{"formula": "WGeSi", "sg": "P4/nmm", "xc": "DFT-r2SCAN", "softest optical mode frequency at q = 0 (negative if unstable) [cm^-1]": 127.1}
{"formula": "tetragonal diplatinum silicide", "case": "[100], [001] shear strain component = +3.38%", "xc": "DFT-PBEsol", "softest optical mode frequency at q = 0 (negative if unstable) [cm^-1]": 137.2, "λep": 0.266, "electron mean free path λ (300 K) [nm]": 35.67}
{"formula": "hcp Re", "sg": "P63/mmc", "case": "+1.2% biaxial strain in the (0001) plane", "measured": "unstrained Re (P63/mmc): resistivity 17.5 μΩ cm (single crystal, in the basal plane, 275 K), electron–phonon coupling constant 0.46 (by McMillan's formula, McMillan formula from Tc and Debye temperature); unstrained Re (hcp, P63/mmc): resistivity 17.63 μΩ cm (single crystal, along c, 300 K)", "xc": "DFT-r2SCAN", "softest optical mode frequency at q = 0 (negative if unstable) [cm^-1]": 36.23, "phonon-limited in-plane resistivity ρab at 300 K [uOhm cm]": 22.94, "c-axis electron-phonon resistivity at 300 K [uOhm cm]": 16.37, "λep": 1.035, "electron mean free path λ (300 K) [nm]": 3.667}
{"formula": "PtCu2Al", "sg": "Fm-3m", "xc": "MACE-MPA-0 (machine-learned potential)", "softest optical mode frequency at q = 0 (negative if unstable) [cm^-1]": 150.6}